Within PBE0, cassiterite (tin dioxide) (biaxial ε_∥ = -1%, (001) plane) is found to have a calculated band gap of 3.59 eV. In the lab, unstrained SnO2 (P42/mnm) shows a band gap of 3.59 eV. Within r2SCAN+rVV10, hexagonal CsNbPo3 (P63/mmc) is found to have a density of 7.62 g/cm³, an energy above competing phases of 16 meV/atom, a cohesive energy of 3.50 eV/atom and a states at Fermi level of 0.54 per eV per atom. Within PBE, Li2ScPd (F-43m) is found to have a density of 4.06 g/cm³, a cohesive energy of 3.10 eV/atom and a states at Fermi level of 0.71 per eV per atom. GeSiC2 (R3m) was studied in PBEsol (remark: without LO-TO splitting), where its top optical phonon equals 932 cm⁻¹. hexagonal Ni3Cu3Sn2 intermetallic (P-6m2) was studied in MACE-MPA-0 (machine-learned potential), where its elastic constant C44 equals 49.66 GPa, its Poisson's ratio (Hill average) equals 0.330, its longitudinal speed of sound in a polycrystal equals 4.609 km/s, its transverse speed of sound in a polycrystal equals 2.322 km/s and its elastic Debye temperature equals 324.5 K. Within r2SCAN, V3H5 (P-3m1) (no spin) is found to have a density of 4.92 g/cm³, a cohesive energy of 3.40 eV/atom and a states at Fermi level of 0.47 per eV per atom. Within PBEsol, dolomite CaMgC2O6 is found to have a lowest optical phonon at the zone centre (negative if imaginary) of 150.8 cm⁻¹, a mean lattice thermal conductivity at 300 K of 6.839 W/(m K), a lattice thermal conductivity across the c axis at 300 K of 7.280 W/(m K), a lattice thermal conductivity along the c axis at 300 K of 5.957 W/(m K) and a mean lattice thermal conductivity at 300 K with a single isotope of each element of 6.882 W/(m K). In experiments on it, the thermal conductivity is 5.52 W/(m K) (dolomite, 298 K), the thermal conductivity is 4.7 W/(m K) (dolomite, single crystal, in the basal plane, 298 K) and the thermal conductivity is 4.3 W/(m K) (dolomite, single crystal, along c, 298 K). orthorhombic Li3LaMoN4 (lithium lanthanum molybdenum nitride) (I222) was studied in r2SCAN, where its energy of formation equals -0.92 eV per atom.